crystal  symmetry  system  functional  result  lab value
alpha-cristobalite GeO2  P41212  -1% biaxial strain in the (100) plane  PBEsol  frequency of the lowest Γ-point optical mode (negative values denote imaginary frequencies) 70.58 cm^-1; mean electronic dielectric constant ε∞ 3.017; long-wavelength refractive index n∞ averaged over polarisation directions 1.737  unstrained GeO2 (P42/mnm): electronic permittivity = 4.1 (in the basal plane); unstrained GeO2 (amorphous): refractive index = 1.603 (at 656 nm)
BaInGeH  P3m1, #156  -  PET-OMAD-S (machine-learned potential)  frequency of the lowest Γ-point optical mode (negative values denote imaginary frequencies) 91.34 cm^-1  -
KNaSbH  P3m1  -  r2SCAN  frequency of the lowest Γ-point optical mode (negative values denote imaginary frequencies) 54.89 cm^-1; mean electronic dielectric constant ε∞ 5.078; long-wavelength refractive index n∞ averaged over polarisation directions 2.253  -
B2Ga2Al3Sb7  R3m, #160  -  PBEsol  frequency of the lowest Γ-point optical mode (negative values denote imaginary frequencies) 27.72 cm^-1  -
Te2Se  R3m, #160  biaxially strained by +1.2% in the (0001) plane  rev-vdW-DF2  frequency of the lowest Γ-point optical mode (negative values denote imaginary frequencies) 85.98 cm^-1; isotropic average of the lattice thermal conductivity tensor at 300 K 2.629 W m⁻¹ K⁻¹; lattice thermal conductivity κ⊥ (normal to c) at 300 K 3.452 W m⁻¹ K⁻¹; c-axis lattice thermal conductivity at 300 K 0.984 W m⁻¹ K⁻¹; Tr(κL)/3 at 300 K with zero isotopic mass variance 2.652 W m⁻¹ K⁻¹  -
Pb4HgS3Se2  I4mm, #107  -  MACE-MPA-0 (machine-learned potential)  frequency of the lowest Γ-point optical mode (negative values denote imaginary frequencies) 15.87 cm^-1  -
ZrIr2Zn  P4/mmm, #123  biaxially strained by -1.5% in the (110) plane  r2SCAN  frequency of the lowest Γ-point optical mode (negative values denote imaginary frequencies) 129.1 cm^-1  -
CdSnS2  C2/m, #12  biaxially strained by -2.4% in the (001) plane  r2SCAN  frequency of the lowest Γ-point optical mode (negative values denote imaginary frequencies) -38.11 cm^-1  -